Calculated properties

Q: What does HLE17 give for Cd2MnS3 in P63mc (remark: not the ground state)?
A: The largest spin moment on one atom is 4.550 μB.

Task: estimate the HSE06 result for C6H18Cr2N12 in R-3, No. 148 (+1.6% uniaxial strain along [1-100], other dimensions held).
Answer: largest spin moment on one atom 2.734 μB

Task: estimate the r2SCAN result for copper metavanadate in P-1, No. 2 (+2% uniaxial strain along [001], other dimensions held).
Answer: largest spin moment on one atom 0.667 μB, energy relative to the unstrained cell 1.943 meV/atom and uniaxial stress, positive in tension 2.507 GPa
In the lab, unstrained CuV2O6 (triclinic, P-1) shows an ordered moment of 0.72 μB (for Cu, 0 K, powder neutron diffraction with NMR extrapolation).

Task: estimate the LDA result for chromium selenide bromide in Pmmn, No. 59.
Answer: largest spin moment on one atom 2.721 μB

Q: What does PBEsol+SOC give for Mn2CoAl in F-43m (-1% uniaxial strain along [001])?
A: The largest spin moment on one atom is 3.050 μB and the largest orbital moment on one atom, in size is 0.059 μB.

Task: estimate the optB88-vdW result for K2VCl3F in Immm, No. 71 (spins alternating (001) planes).
Answer: largest spin moment on one atom 2.698 μB and energy relative to the ferromagnetic start -1.15 meV per V atom

Task: estimate the PBEsol+SOC result for DyCuAs2 in P4/nmm, No. 129.
Answer: largest spin moment on one atom 4.605 μB and largest orbital moment on one atom, in size 2.981 μB
As measured, DyCuAs2 (P4/nmm) has an ordered moment of 10 μB (ZrCuSi2 type, for Dy, 2.5 K, neutron powder diffraction).

Task: estimate the HSE06 result for the (100) surface of Cs2NiCl5 in I4mm (14.4 Å film).
Answer: largest spin moment on one atom 0.980 μB

Task: estimate the HSE06 result for Li3NpS4 in C2/c.
Answer: largest spin moment on one atom 2.413 μB

Task: estimate the TPSSh result for VTlF3 in Pm-3m.
Answer: largest spin moment on one atom 2.669 μB

Q: What does sX-LDA give for TiVO4 in I-4m2, No. 119?
A: The largest spin moment on one atom is 1.335 μB.

Task: estimate the HSE06 result for ordered CrTeCl0.5I0.5 in Pmm2, No. 25 (on the lattice of Cr2Se2ClI).
Answer: largest spin moment on one atom 3.226 μB

Task: estimate the LDA+U result for an isolated sheet of MnAs2F12 in P-1, No. 2 (2 layers).
Answer: largest spin moment on one atom 4.630 μB

Q: What does r2SCAN+rVV10 give for MnAlF5 in Immm (+1.6% biaxial strain in the (100) plane)?
A: The largest spin moment on one atom is 4.397 μB, the energy relative to the unstrained cell is 4.566 meV/atom and the mean in-plane stress, positive in tension is 3.678 GPa.
Experimentally, unstrained MnAlF5 (phase not stated) has an ordered moment of 4.05 μB (for Mn, 1.2 K).

Q: What does PBEsol0 give for InFeF6 in P-1, No. 2 (-0.5% uniaxial strain along [11-20])?
A: The largest spin moment on one atom is 4.267 μB.

Task: estimate the HISS result for LaNiO4 in P-1 (+2% uniaxial strain along [001], other dimensions held).
Answer: largest spin moment on one atom 0.925 μB

Task: estimate the WC result for Li2MnCl4 in I-42m, No. 121 (+2.4% biaxial strain in the (001) plane).
Answer: largest spin moment on one atom 4.254 μB

Task: estimate the WC result for barium iron tantalate in Fm-3m, No. 225 (spins parallel).
Answer: largest spin moment on one atom 3.961 μB

Task: estimate the mBEEF result for Ca6CoNiMn2O12 in R32, No. 155 (remark: not the ground state).
Answer: largest spin moment on one atom 2.718 μB

Q: What does PBEsol give for Mg3MnO4 in Pmmm, No. 47 (-1.6% biaxial strain in the (010) plane)?
A: The largest spin moment on one atom is 4.304 μB, the magnetocrystalline anisotropy (positive for an easy axis) is 0.000 meV/atom, the magnetocrystalline anisotropy per volume (positive for an easy axis) is -0.006 MJ/m³, the orbital moment of the most magnetic element is -0.001 μB, the energy relative to the unstrained cell is 5.083 meV/atom and the mean in-plane stress, positive in tension is -5.217 GPa.

Q: What does OFR2 give for ordered Ag2FeSnSe3.5S0.5 in Pm, No. 6?
A: The largest spin moment on one atom is 3.236 μB.

Task: estimate the HSE06 result for Au substituting for V in Mg2VO4 in Fd-3m (1 in 4).
Answer: largest spin moment on one atom 0.688 μB

Task: estimate the HSE06 result for Ti4Nb4Ta4CoCu3 in P-43m, No. 215.
Answer: largest spin moment on one atom 1.869 μB

Q: What does PBEsol give for HCuTlSO5 in P21/m, No. 11?
A: The largest spin moment on one atom is 0.621 μB.